r2SCAN run on cubic ZrFe4Sn [No. 216] finished: shear modulus G = 55.9 GPa, elastic modulus = 145 GPa, Poisson's ratio ν = 0.30, calculated density = 8.00 g/cc, bulk modulus = 120 GPa, universal anisotropy = 1.0
r2SCAN with spin–orbit coupling run on tetragonal vanadyl phosphate [No. 85], p-type conduction (remark: The holes are so heavy that they may hop rather than move in bands, which the calculation assumes) finished: (PF/τ)_max (300 K) = 23 ×10¹⁰ W/(m K² s), (PF/τ)_max (600 K) = 28 ×10¹⁰ W/(m K² s), (PF/τ)_max (900 K) = 29 ×10¹⁰ W/(m K² s)
r2SCAN+rVV10 run on CaGeO3 perovskite [Pnma], (100) surface, 8.0 Å film finished: surface energy per unit area = 1.56 J m-2
r2SCAN+U+rVV10 run on rhombohedral Cs2CdMnBr6 [No. 166] finished: volume = 32.6 Å³/atom
a learned potential run on amorphous Sb18As9S73 (remark: the network and its density may be an artifact of the potential) finished: mass density (ρ) = 3.217 g/cc, atomic density (N) = 37.208 atoms/nm³
PET-OMat-S (machine-learned potential) run on monoclinic TaCoTe2 [No. 14] (remark: doubtful: it includes the strain energy of another functional's geometry) finished: ΔEf = -0.32 eV atom⁻¹
r2SCAN+rVV10 run on triclinic C17H12Cl2N2O2Pb [No. 2] finished: effective electron mass at 2° to the a direction = 6.2 m_e, effective electron mass in the c direction = 10 m_e
HSE06 run on diamond (carbon), O_C finished: E(1+/2+) - E_VBM = 0.33 eV, E_CBM - E(1+/2+) = 4.97 eV, E(0/1+) - E_VBM = 2.07 eV, E_CBM - E(0/1+) = 3.23 eV, E(1−/0) - E_VBM = 4.11 eV, E_CBM - E(1−/0) = 1.19 eV; vs expt.: C60 (Fm-3m): defect level below the conduction band = 0.3 eV (film, for O, acceptor-like recombination centre)
LDA run on triclinic C12H4I4O2S4 [No. 2], P = 3 GPa finished: volume = 13.6 Å³/atom; vs expt.: C12H4I4O2S4 (P-1) at ambient pressure: volume = 17.76 Å³/atom (300 K, diffraction)
r2SCAN run on monoclinic Na3Cr2TiSe6 [No. 12] finished: saturation magnetization = 0.32 T
r2SCAN run on tetragonal La5Sn3O [No. 140] finished: ΔEf = -1.43 eV atom⁻¹
r2SCAN+rVV10 run on orthorhombic Rb5PSe4Cl2 [No. 38] finished: formation energy relative to the convex hull = 73 meV atom⁻¹, cohesive energy Ec = 3.15 eV atom⁻¹, calculated density = 3.26 g/cc